TlCuO2 (P63/mmc)
functional: AM05
average volume per atom: 15.4 Å³ per atom

Pa₃Cu₂Si₄ (C2/m)
functional: r²SCAN
EFG Vzz (Cu): -1.62 ×10²¹ V/m²
(Vxx − Vyy)/Vzz at the Cu site: 0.36
magnitude of e²qQ/h at the Cu site: 8.63 MHz
highest NQR transition frequency for Cu: 4.41 MHz

Ca₂MgSi₂O₇ (P-42₁m)
functional: vdW-DF3-opt2
elastic tensor component C33: 159 GPa
elastic tensor component C44: 28.2 GPa
elastic tensor component C66: 60.0 GPa
observed: C33 = 151 GPa (295 K, piezoelectric resonance), C44 = 30 GPa (295 K, piezoelectric resonance), C66 = 54 GPa (295 K, piezoelectric resonance)

CrNi2Ir (P4/mmm)
functional: r²SCAN
Cr 3d electron count per atom (filled states): 5.0
EF-referenced center of mass of the occupied Cr 3d partial DOS: -2.55 eV
Ni 3d electron count per atom (filled states): 8.8
EF-referenced center of mass of the occupied Ni 3d partial DOS: -2.15 eV
Ir 5d electron count per atom (filled states): 8.0
EF-referenced center of mass of the occupied Ir 5d partial DOS: -3.56 eV

MnCr₂VO₆ (P1)
functional: HSE06
theoretical band gap Eg: 1.73 eV

Rb₄K₂Fe₂O₅ (C2/m)
functional: r2SCAN+U
highest phonon frequency ω_max: 700 cm⁻¹
maximum longitudinal phonon frequency at the Gamma point: 700 cm⁻¹
centroid of the phonon DOS: 196 cm⁻¹
Debye temperature ΘD based on the mean phonon frequency ⟨ω⟩: 376 K
widest phononic band gap: 275 cm⁻¹
ZPVE: 36.5 meV/atom

Cu2Cr3SnS8 (R-3m)
functional: r²SCAN
bulk elastic modulus: 91 GPa

TmOI (P4/nmm), interstitial I
functional: r2SCAN+rVV10 with HSE06 band edges
remark: further charges may be stable
zero-phonon transition energy for hole capture by the q = -1 defect: 2.69 eV
relaxation energy E_rel (hole capture, initial charge -1): 1.59 eV
PL band maximum ħω_max for radiative capture of a VBM hole in charge state -1: 1.10 eV
emission FWHM at room temperature for hole capture in charge state -1: 0.68 eV

Ti₅VFe₆ (Immm)
functional: GGA-PBEsol
average volume per atom: 12.2 Å³ per atom

Mg₆Bi₃As (R-3)
functional: HSE06 with spin-orbit coupling
Rashba contribution to the spin texture at the conduction band edge (HSE06): 0.00 %
HSE06 VBM valley splitting: 0.000 meV
difference between the minimum direct gap and the fundamental gap (HSE06+SOC): 0.00 eV

La₄Y₃ScTe₈ (R-3m)
functional: r2SCAN+rVV10
ρλ figure of merit along the worst transport axis: 16.2 ×10⁻¹⁶ Ω m²

VWO₄ (Pna2₁)
functional: r2SCAN+U
effective valence band density of states (300 K): 3.3e+19 cm⁻³
spacing between the uppermost valence band and the next one of like spin: 0.05 eV
energy distance to the opposite-spin VBM: 2.78 eV

BaSrSiSe₄ (P2₁/m)
functional: HSE06
theoretical direct gap Eg^dir: 3.33 eV
theoretical electronic band gap Eg with SOC included: 3.12 eV

3R-MoSeS, H interstitial, in the growth that favours it most
functional: r2SCAN+rVV10 with HSE06 band edges
formation energy at the VBM for charge state +1: 1.19 eV
formation energy at the VBM for charge state 0: 2.12 eV
formation energy at the VBM for charge state -1: 3.41 eV

Ni₈SnAs₂ (P-1)
functional: r²SCAN
orbital-resolved DOS at EF for Ni 3d (eV⁻¹ per Ni atom): 0.60
orbital-resolved DOS at EF for Sn 5s (eV⁻¹ per Sn atom): 0.077
orbital-resolved DOS at EF for Sn 5p (eV⁻¹ per Sn atom): 0.28
orbital-resolved DOS at EF for As 4s (eV⁻¹ per As atom): 0.049
orbital-resolved DOS at EF for As 4p (eV⁻¹ per As atom): 0.23

scheelite-type ErCrO₄
functional: r2SCAN+U
C16: 30.8 GPa